Calculated properties

MgZrGa6 [C2/m], P4/mmm order
functional: r2SCAN meta-GGA
volume: 17.2 Å³/atom

Ir₃Si₂Y [P6/mmm]
functional: DFT-LDA
lowest optical phonon at the zone centre (negative if imaginary): 46.70 cm⁻¹

BrF₂Fr₃ [Immm]
functional: r2SCAN+rVV10
mean electron mass: 0.36 m_e

Bi₂ClNdO₄ [P4/mmm]
functional: r2SCAN shifted to the HSE06 gap
remark: 4f levels left out
calculated onset above band gap: 0.63 eV
onset of direct absorption at 10 per μm: 4.29 eV
direct absorption at 589 nm: 0.00 per μm
efficiency of an ideal solar cell 0.5 μm thick by direct absorption: 5.0 %

Ca₂Pd₂Sb [C2/c]
functional: r2SCAN meta-GGA
electrons per atom (filled shells, Pd 4d): 9.6
band centre from the Fermi level (filled shells, Pd 4d): -2.89 eV
electrons per atom (filled shells, Sb 5s): 1.7
band centre from the Fermi level (filled shells, Sb 5s): -9.72 eV
electrons per atom (filled shells, Sb 5p): 4.2
band centre from the Fermi level (filled shells, Sb 5p): -3.07 eV

AgBGe₂O₆ [C2/c]
functional: r2SCAN meta-GGA
electron mass (at 13° from c): 0.34 m_e
electron mass (across that direction): 0.45 m_e

FeSi-type ruthenium monosilicide, -2% isotropic strain within the (111) plane
functional: HSE06 hybrid DFT
remark: doubtful
calculated smallest direct gap: 0.680 eV
experiment: unstrained RuSi (P213): band gap 0.26 eV (electrical transport)

amorphous Ge₁₇As₄₈Te₅S₃₀ (at.%)
functional: r2SCAN with HSE06's shift
remark: a learned potential made the glass
refractive index at 1550 nm: 3.149

Cu₂C₃N₃H₃I₂ [Cmc2₁]
functional: r2SCAN meta-GGA
bulk over shear modulus: 1.69
longitudinal sound speed: 2.85 km/s
transverse sound speed: 1.64 km/s
mean sound speed: 1.82 km/s
Debye temperature: 215 K
minimum lattice thermal conductivity: 0.54 W/(m K)

Cu₂InO₆Ru [P1̄]
functional: r2SCAN meta-GGA
bulk modulus: 124 GPa

CeLi₂S₃ [C2/m]
functional: r2SCAN meta-GGA
nearest neighbours (Li–S): 2.68 Å
nearest neighbours (Ce–S): 2.71 Å

B₂Co₃Gd [P6/mmm]
functional: r2SCAN meta-GGA
nearest neighbours (Co–B): 2.07 Å
nearest neighbours (Gd–B): 2.92 Å

InGaBr4 [P2/c], (010) surface, ending in In over 2 Br and 4 Br, from the bulk band edges
functional: r2SCAN+rVV10
surface electron affinity: 2.92 eV

BaMoO4 [P21/m]
functional: r2SCAN meta-GGA
volume: 17.2 Å³/atom
experiment: BaMoO4 (I41/a): volume 16.67 Å³/atom (298 K, diffraction)

BaNiScSe3 [C2/m]
functional: r2SCAN meta-GGA
nearest neighbours (Ni–Se): 2.38 Å
nearest neighbours (Sc–Se): 2.68 Å
nearest neighbours (Ba–Se): 3.24 Å

HfZr3O8 [P1], electrons
functional: HSE06+SOC
highest power factor over relaxation time (300 K): 16 ×10¹⁰ W/(m K² s)
highest power factor over relaxation time (600 K): 35 ×10¹⁰ W/(m K² s)
highest power factor over relaxation time (900 K): 47 ×10¹⁰ W/(m K² s)

Mn2O3F [Cmcm]
functional: r2SCAN+U
other spins edge below the valence band top: 0.31 eV
other spins edge above the conduction band bottom: 1.88 eV

amorphous (Ta₂O₅)₀.₅₈₇(SiO₂)₀.₂₈₆(GeO₂)₀.₁₂₇
functional: r2SCAN+rVV10
remark: a learned potential made the glass
density: 6.25 g/cm³

Ba2PdGa [R3m]
functional: r2SCAN+rVV10
energy of formation: -0.53 eV/atom

C₃Cl₄La₈N [R3̄m]
functional: r2SCAN meta-GGA
states at the Fermi level: 0.39 per eV per atom

Ag₂MgP₂S₆ [C2/c], free carriers (electrons)
functional: r2SCAN+SOC
highest power factor over relaxation time (300 K): 8.5 ×10¹⁰ W/(m K² s)
highest power factor over relaxation time (600 K): 19 ×10¹⁰ W/(m K² s)
highest power factor over relaxation time (900 K): 30 ×10¹⁰ W/(m K² s)

Mn₂Pb₃Se₂Te₃ [R3m]
functional: r2SCAN+rVV10
remark: not the ground state
mean electron mass: 0.18 m_e

Sc₃Se [Cmcm]
functional: r2SCAN meta-GGA
resistivity times mean free path along worst axis: 113 ×10⁻¹⁶ Ω m²

DyMg₃ [Fm3̄m]
functional: r2SCAN meta-GGA
density: 4.04 g/cm³
energy above competing phases: -19 meV/atom
states at Fermi level: 0.46 per eV per atom

Ac₂Cs₂NpSe₆ [C2/m]
functional: r2SCAN+rVV10
volume: 39.3 Å³/atom

CdO₄Zn₃ [R3̄m]
functional: PBEsol0
remark: doubtful
calculated band gap: 2.58 eV
experiment: CdO4Zn3 (alloy, P63mc): band gap 2.46 eV (film, near-band-edge luminescence)

Fr₂NpO₄ [I4/mmm]
functional: r2SCAN meta-GGA
nearest neighbours (Np–O): 1.89 Å
nearest neighbours (Fr–O): 3.15 Å

Ba₂In₂Sr₃ [C2/m]
functional: r2SCAN meta-GGA
elastic constant (C44): 16.9 GPa
elastic constant (C55): 7.2 GPa
elastic constant (C66): 11.3 GPa
elastic constant (C15): -2.6 GPa
elastic constant (C25): -0.9 GPa
elastic constant (C35): 3.9 GPa

Ga₃In₂ [R3̄m]
functional: r2SCAN-L
density of states within about 0.2 eV of the Fermi level: 0.387 states/eV per atom

Ti2AgZn [P4/mmm]
functional: r2SCAN meta-GGA
nearest neighbours (Ti–Zn): 2.77 Å
nearest neighbours (Ag–Ag): 2.84 Å

Ag₂Bi₂O₄Se₂Zr [I4/mmm], -1.5% isotropic strain within the (001) plane
functional: r2SCAN meta-GGA
remark: doubtful
extinction coefficient at 589 nm: 0.862

wurtzite-derived zinc silicon nitride, missing zinc atom (VZn), at the chemical potential limit most favorable to the defect
functional: r2SCAN with HSE06 band edges
remark: further charges may be stable
formation energy with Fermi level in mid gap: 3.17 eV